## CB4Cl6O (R3m)
rVV10 results
remark: without LO-TO splitting
top zone-centre optical mode: 2106 cm⁻¹

## hexagonal PtMn3Nb2 (P63/mmc)
GGA-PBEsol results
remark: without LO-TO splitting
top zone-centre optical mode: 314 cm⁻¹

## orthorhombic Cu2LiAgBr4 (I222), on the lattice of KLiCu2Br4
r²SCAN results
remark: without LO-TO splitting
top zone-centre optical mode: 266 cm⁻¹

## trigonal SrGeV2O8 (P-3)
r²SCAN results
remark: without LO-TO splitting
top zone-centre optical mode: 980 cm⁻¹

## HfZr (P-6m2), +3% biaxial strain in the (0001) plane, other dimensions held
SevenNet-l3i5 (machine-learned potential) results
remark: without LO-TO splitting
top zone-centre optical mode: 83 cm⁻¹

## monoclinic Zn3BeS2Se2 (Pm)
HISS results
remark: without LO-TO splitting
top zone-centre optical mode: 497 cm⁻¹

## ZrGeO4 (Pmn21)
rigid-ion Morse (force field) results
remark: without LO-TO splitting
top zone-centre optical mode: 958 cm⁻¹
lab value: ZrGeO4 (I41/a): highest zone-centre phonon = 802 cm⁻¹ (powder, Raman spectroscopy)

## SiSTe (R-3m), +0.75% biaxial strain in the (0001) plane
rVV10 results
remark: without LO-TO splitting
top zone-centre optical mode: 389 cm⁻¹